{"formula": "MoHgLiO4", "sg": "P-1", "xc": "r2SCAN", "ρ_calc [g/cm3]": 5.70, "decomposition energy ΔEd (compound minus competing phases) [meV atom⁻¹]": 18}
{"formula": "MoNbZr2Cl2", "sg": "P4mm", "xc": "vdW-DF3-opt2", "ρ_calc [g/cm3]": 6.26, "D(EF) [per eV per atom]": 0.903}
{"formula": "AlMg3La2", "sg": "P63/mmc", "xc": "r2SCAN", "ρ_calc [g/cm3]": 3.95, "decomposition energy ΔEd (compound minus competing phases) [meV atom⁻¹]": 40, "atomisation energy per atom [eV/atom]": 2.98, "D(EF) [per eV per atom]": 0.87}
{"formula": "C15 Ir2Ca", "xc": "PBEsol", "ρ_calc [g/cm3]": 13.42, "mean nearest-neighbour (NN) spacing [Å]": 2.801, "unit-cell parameter a [Å]": 7.491, "mean bond length between the Ca site and its 16 nearest neighbours [Å]": 3.140, "experimental value": "a = 7.545 Å (powder)"}
{"formula": "Mg2ScO2N", "sg": "I4/mmm", "xc": "r2SCAN", "ρ_calc [g/cm3]": 3.79, "decomposition energy ΔEd (compound minus competing phases) [meV atom⁻¹]": 61, "atomisation energy per atom [eV/atom]": 5.63}
{"formula": "Li2MnFe2O5", "sg": "C2", "xc": "r2SCAN", "ρ_calc [g/cm3]": 3.87, "decomposition energy ΔEd (compound minus competing phases) [meV atom⁻¹]": 26, "atomisation energy per atom [eV/atom]": 4.90}
{"formula": "Ga3PtMn5", "sg": "C2/m", "xc": "r2SCAN", "ρ_calc [g/cm3]": 8.60, "atomisation energy per atom [eV/atom]": 3.70, "D(EF) [per eV per atom]": 0.47}
{"formula": "Rh4GdLiB4", "sg": "F222", "xc": "r2SCAN", "ρ_calc [g/cm3]": 7.39, "decomposition energy ΔEd (compound minus competing phases) [meV atom⁻¹]": 46, "atomisation energy per atom [eV/atom]": 5.81, "D(EF) [per eV per atom]": 0.18}
{"formula": "HfK2As2O6", "sg": "R-3m", "xc": "r2SCAN", "ρ_calc [g/cm3]": 4.86, "decomposition energy ΔEd (compound minus competing phases) [meV atom⁻¹]": 35, "atomisation energy per atom [eV/atom]": 5.02}
{"formula": "barium hydroxide", "sg": "Cc", "xc": "r2SCAN+rVV10", "ρ_calc [g/cm3]": 4.73, "decomposition energy ΔEd (compound minus competing phases) [meV atom⁻¹]": 22, "atomisation energy per atom [eV/atom]": 4.48, "experimental value": "Ba(OH)2 (phase not stated): density = 4.495 g/cm³ (293 K)"}
{"formula": "In4Sb3Te", "sg": "P-43m", "xc": "r2SCAN+rVV10", "ρ_calc [g/cm3]": 5.42, "decomposition energy ΔEd (compound minus competing phases) [meV atom⁻¹]": 98, "atomisation energy per atom [eV/atom]": 2.83, "D(EF) [per eV per atom]": 0.30}
{"formula": "Ti2Al2O7", "sg": "C2/m", "xc": "r2SCAN", "ρ_calc [g/cm3]": 3.57, "decomposition energy ΔEd (compound minus competing phases) [meV atom⁻¹]": 70, "atomisation energy per atom [eV/atom]": 6.56}
{"formula": "sodium hexafluorohafnate", "sg": "P-62m", "xc": "r2SCAN", "ρ_calc [g/cm3]": 5.63, "decomposition energy ΔEd (compound minus competing phases) [meV atom⁻¹]": 19, "atomisation energy per atom [eV/atom]": 5.17}
{"formula": "NiHf2", "sg": "I4/mcm", "xc": "PBE", "ρ_calc [g/cm3]": 12.76, "decomposition energy ΔEd (compound minus competing phases) [meV atom⁻¹]": 5, "atomisation energy per atom [eV/atom]": 6.19, "D(EF) [per eV per atom]": 0.92}
{"formula": "MgCd3S4", "sg": "P-43m", "xc": "BEEF-vdW", "ρ_calc [g/cm3]": 3.42}
{"formula": "Al4IrTbSi2", "sg": "P4/mmm", "xc": "PBE", "ρ_calc [g/cm3]": 5.97, "D(EF) [per eV per atom]": 0.26}
{"formula": "sodium lutetium sulfide", "sg": "R-3m", "xc": "PBE", "ρ_calc [g/cm3]": 4.94, "decomposition energy ΔEd (compound minus competing phases) [meV atom⁻¹]": -154, "atomisation energy per atom [eV/atom]": 4.67}
{"formula": "ZrBa2Si2O8", "sg": "P-3", "xc": "r2SCAN", "ρ_calc [g/cm3]": 4.20, "decomposition energy ΔEd (compound minus competing phases) [meV atom⁻¹]": 60, "atomisation energy per atom [eV/atom]": 6.52}
{"formula": "GaLiRb2F6", "sg": "R-3m", "xc": "PBE", "ρ_calc [g/cm3]": 4.02, "decomposition energy ΔEd (compound minus competing phases) [meV atom⁻¹]": -26, "atomisation energy per atom [eV/atom]": 4.09}
{"formula": "CdBiO2F", "sg": "P-1", "xc": "r2SCAN", "ρ_calc [g/cm3]": 7.34, "atomisation energy per atom [eV/atom]": 3.64}
{"formula": "MnCuRb2Cl6", "sg": "C2", "xc": "r2SCAN+U+rVV10", "ρ_calc [g/cm3]": 3.37, "decomposition energy ΔEd (compound minus competing phases) [meV atom⁻¹]": 7}
{"formula": "LiBO2", "sg": "R-3c", "xc": "r2SCAN", "ρ_calc [g/cm3]": 2.28, "atomisation energy per atom [eV/atom]": 5.81, "experimental value": "LiBO2 (P21/c): density = 2.18 g/cm³"}
{"formula": "Zn2NCl", "sg": "P-4m2", "xc": "r2SCAN+rVV10", "ρ_calc [g/cm3]": 4.71, "decomposition energy ΔEd (compound minus competing phases) [meV atom⁻¹]": 82, "atomisation energy per atom [eV/atom]": 2.96}
{"formula": "Pt5V11", "sg": "P-4m2", "xc": "PBE", "ρ_calc [g/cm3]": 11.33, "decomposition energy ΔEd (compound minus competing phases) [meV atom⁻¹]": 28, "atomisation energy per atom [eV/atom]": 5.87, "D(EF) [per eV per atom]": 1.19}